Simulation summary

[HSE06] t-hafnium(IV) oxide: calculated direct band gap = 6.465 eV; vs experiment: HfO2 (monoclinic, P21/c): smallest direct gap = 5.61 eV (powder, 300 K, diffuse reflectance)
[PET-MAD-S 1.6 (machine-learned potential)] V2Al3 (P4/m): Voigt–Reuss–Hill shear modulus = 67.55 GPa, aggregate Young's modulus Y (VRH) = 172.2 GPa, C11 = 220.1 GPa, C12 = 73.52 GPa, C13 = 91.50 GPa, C33 = 193.6 GPa
[r2SCAN with HSE06 band edges] YSc3O6 (Ia-3, #206), O vacancy defect (VO) (remark: further charges may be stable): PL FWHM (300 K, hole capture, initial charge +1) = 0.68 eV
[r2SCAN+U] Na2UCl6 (P42/mnm): mean atomic volume = 28.7 A^3/atom
[HSE06] CaSn3Se4 (Pm, #6): calculated min. direct gap = 0.76 eV, bandgap calculated with spin–orbit coupling (SOC) = 0.55 eV, calculated E_g^dir (with SOC) = 0.67 eV
[r2SCAN+rVV10 shifted to the HSE06 gap] KLi2AsSe4 (I-42m, #121): RI at 589 nm (polarization ⊥ c) = 2.50, index of refraction along c at a wavelength of 589 nm = 2.41
[r2SCAN + spin-orbit coupling] ZnInAlTeSe3 (P1, #1), holes in the valence band: thermopower at 600 K for a doping level of 1e+18 cm⁻³ = 589 uV/K, thermopower at 600 K for a doping level of 1e+19 cm⁻³ = 394 uV/K, thermopower at 600 K for a doping level of 1e+20 cm⁻³ = 218 uV/K, thermopower at 600 K for a doping level of 1e+21 cm⁻³ = 96 uV/K
[r2SCAN with HSE06 band edges] ZrCuSiAs-type LaZnAsO, Zn-site Ni (NiZn): zero-phonon line (ZPL) for electron capture at q = 0 = 0.71 eV, d_FC (electron capture, initial charge state 0) = 0.22 eV, mean phonon energy of the q → q − 1 electron-capture transition with q = 0 = 21 meV, lower-bound Huang-Rhys factor for capture of an electron by the defect with charge 0 = 10.7, classical CC-diagram barrier to nonradiative electron trapping by a defect of charge 0 = 0.26 eV, emission peak energy for radiative electron capture in charge state 0 = 0.49 eV
[r2SCAN] Sc6GeS3 (P21/m): r2SCAN resistivity of a square wire of width 8 nm at 300 K, including any spin-orbit correction = 163.5 uOhm cm, τ_Drude (300 K, r2SCAN, SOC-corrected where applicable) = 9.3 fs, r2SCAN Ziman electron-phonon resistivity at 77 K, SOC-corrected where applicable = 20.31 uOhm cm, Drude plasma frequency from r2SCAN, SOC-corrected where applicable = 1.92 eV, d ln ρ_e-ph/dT at T = 300 K (r2SCAN, SOC-corrected where applicable) = 0.373 % per K, ratio of worst-direction to best-direction resistivity in r2SCAN, after any SOC correction = 1.32
[r2SCAN with HSE06 band edges] Mg2Si2AsP3 (C2, #5), P vacancy defect (VP), Wyckoff position 4c at (0.25, 0.26, 0.71), growth conditions giving the defect its lowest formation energy (remark: further charges may be stable): E_form (E_F at midgap) = 2.69 eV
[BEEF-vdW] (100)-oriented MnPt2Cu6 surface (C2/m, #12), 21.0 Å thick layer (remark: not the ground state): magnetic moment per atom = 0.44 μ_B/atom
[r2SCAN+rVV10 with HSE06 band edges] CdI2/Bi2Te3 bilayer: conduction band offset ΔE_c (positive if lower in Bi2Te3) = 1.44 eV